DFT-r2SCAN run on Pd8ZnSi2 [#12] finished: minimum Pd–Si interatomic distance = 2.36 Å, minimum Pd–Zn interatomic distance = 2.54 Å
GAM run on Ru3PtGa4 [#166], Cd dopant on a Ga site (Cd(Ga)) (14-fold site), 1 of 16 replaced (remark: doubtful: it includes the strain energy of another functional's geometry) finished: ΔE_sub = 2.35 eV
DFT-r2SCAN run on Ga [Fm-3m] finished: mean atomic volume = 17.8 Å3/atom; vs expt.: Ga (Cmcm): volume = 18.63 Å³/atom (220 K, diffraction)
DFT-PBEsol run on molybdenum phosphide [#194], +1% (0001) biaxial strain finished: D(E) averaged from about 0.2 eV below to about 0.2 eV above EF = 0.415 states/eV per atom, mean Fermi velocity ⟨vF⟩ = 6.024 10⁵ m/s, E_strain = 2.826 meV per atom, average of the two in-plane principal stresses (tension taken as positive) = 3.388 GPa
DFT-r2SCAN run on Mg3Cu4Ga4 [#71] finished: DOS at EF = 0.28 per eV per atom
DFT-r2SCAN run on PdGa3 [#62] finished: unscreened free-electron (Drude) plasma energy = 5.78 eV, minimum principal-axis bare plasma energy ħω_p,min = 5.41 eV, lowest volume plasmon energy Ep = 14.52 eV, quasi-static Q_LSPR (−ε1/ε2) at 633 nm = 0.34, solar absorptance at zero transmittance = 30 %, fraction of daylight transmitted by a 10-nm-thick film = 14 %
r2SCAN+rVV10 run on Al4SnSe7 [#7] finished: rigidity modulus = 17.7 GPa, E-modulus = 44.9 GPa, ν = 0.27, D_calc = 4.08 g/cc, bulk modulus = 32.3 GPa, A^U = 0.74
PET-OMAD-S (machine-learned potential) run on wulfenite (lead molybdate) [#88] finished: κl,avg (300 K) = 1.268 W m⁻¹ K⁻¹, lattice thermal conductivity κ⊥ (normal to c) at room temperature = 1.337 W m⁻¹ K⁻¹, phonon thermal conductivity along the c-axis at room temperature = 1.129 W m⁻¹ K⁻¹, average lattice thermal conductivity of the isotopically pure crystal at room temperature = 1.271 W m⁻¹ K⁻¹; vs expt.: thermal conductivity = 1.5 W/(m K) (scheelite, single crystal, 298 K), thermal conductivity = 1.5 W/(m K) (same along a and c), thermal conductivity = 1.5 W/(m K) (along c)
DFT-r2SCAN run on RuPb [#221] finished: mean Fermi velocity ⟨vF⟩ = 5.801 10⁵ m/s
DFT-r2SCAN run on Dy-124 (Ba2DyCu4O8) finished: orbital-resolved DOS at EF for Ba 5d (eV⁻¹ per Ba atom) = 0.012, orbital-resolved DOS at EF for Dy 5d (eV⁻¹ per Dy atom) = 0.005, orbital-resolved DOS at EF for Cu 3d (eV⁻¹ per Cu atom) = 0.25, orbital-resolved DOS at EF for O 2p (eV⁻¹ per O atom) = 0.13
DFT-r2SCAN run on Cu3(PO4)F3 [#146] finished: elastic constant C15 = -1.9 GPa
DFT-PBEsol run on Sc3Ga3Al2N8 [#35], neutral Ga vacancy (V(Ga)) (site 2 of 2), supercell size: 32 atoms (remark: doubtful: the cell isn't fully relaxed) finished: calculated widest gap in the density of states around EF = 1.251 eV, calculated gap between the highest occupied and lowest unoccupied levels = 0.000 eV
r2SCAN+rVV10 run on I4/mcm CoSn2(101) on I4/mmm Ba2ZrO4(001) finished: shortest film–substrate distance = 2.20 Å, interface dipole = 2.64 eV
PBEsol+DMFT run on ZrTi2S [#63] finished: largest screened d-shell local moment in the paramagnetic phase = 0.168 μ_B, largest instantaneous d-shell moment m_inst = 1.643 μ_B, effective mass enhancement = 1.175
r2SCAN+rVV10 run on Cs2YScSe4 [#164] finished: E_f = -1.95 eV per atom
DFT-r2SCAN run on Zr3Fe2Si3 [#63] finished: square root of the per-axis mean-square displacement (MSD) of Zr at 0 K = 0.035 Å, square root of the per-axis mean-square displacement (MSD) of Fe at 0 K = 0.040 Å, square root of the per-axis mean-square displacement (MSD) of Si at 0 K = 0.046 Å
DFT-r2SCAN run on Fe2Ni5Rh4 [#12] finished: mean net atomic charge of Fe from Bader analysis = 0.60 e, mean net atomic charge of Ni from Bader analysis = 0.02 e, mean net atomic charge of Rh from Bader analysis = -0.32 e
DFT-r2SCAN run on PbRe2O6 [R-3m] finished: calculated Eg (with SOC) = 0.00 eV
DFT-r2SCAN run on LiHfAu4 [#12] finished: mean atomic volume = 17.4 Å3/atom
DFT-r2SCAN run on Li4RhHfO6 [#5] finished: effective electron mass at 11° to the [101] direction = 6.4 m0, effective electron mass in the b direction = 8.8 m0, effective electron mass at 11° to the [10−1] direction = 11 m0
DFT-r2SCAN run on SrPtSn2 [#11] finished: elastic constant C44 = 32.5 GPa, elastic constant C55 = 15.7 GPa, elastic constant C66 = 26.4 GPa, elastic constant C15 = -0.2 GPa, elastic constant C25 = 0.5 GPa, elastic constant C35 = 0.2 GPa
r2SCAN+SOC run on Ag2GaBSe4 [I-4] finished: number density of carriers of each sign without doping at 900 K = 1.6e+16 cm^-3
r2SCAN+U run on TiV3O8 [#9] (remark: without LO-TO splitting) finished: ω_max(Γ) = 923 1/cm
DFT-r2SCAN run on B1 dysprosium arsenide finished: L* (CIELAB colour) = 66, a* value = 2, CIELAB b* = 1, metric chroma C*ab = 2